DFT results

With DFT-r2SCAN, we obtain for CaMgSe2 (P4/mmm) (remark: without LO-TO splitting) a top zone-centre optical mode of 239 cm-1.
With MACE-MPA-0 (machine-learned potential), we obtain for tetragonal V₂MoCu (P4/mmm, no. 123) (remark: without LO-TO splitting) a top zone-centre optical mode of 240 cm-1.
Calculations on Pb5Zr3Ti2O15 (R3m) with DFT-r2SCAN (remark: has imaginary modes; without LO-TO splitting) yield a top zone-centre optical mode of 820 cm-1.
With rVV10, we obtain for triclinic C₆H₃F₅O₃Se (P1̄, no. 2) (at 1.5 GPa) (remark: without LO-TO splitting) a top zone-centre optical mode of 3231 cm-1.
With DFT-HSE06, we obtain for Ca6ZrSe8 (Fm-3m) (-0.75% biaxial strain in the (001) plane) (remark: without LO-TO splitting) a top zone-centre optical mode of 266 cm-1.
With DFT-r2SCAN, we obtain for Ba3ZnTa2O9 (P-3m1) (remark: without LO-TO splitting) a top zone-centre optical mode of 812 cm-1. Measurements on it find a highest zone-centre phonon of 806 cm⁻¹ (polycrystal, Raman).
Calculations on hexagonal Mn₂CSb (P6₃/mmc, no. 194) with PET-OMat-S (machine-learned potential) (remark: without LO-TO splitting) yield a top zone-centre optical mode of 548 cm-1.
Calculations on tetragonal Sr₂FeO₄ (I4/mmm, no. 139) with r2SCAN+U (remark: has imaginary modes; without LO-TO splitting) yield a top zone-centre optical mode of 563 cm-1.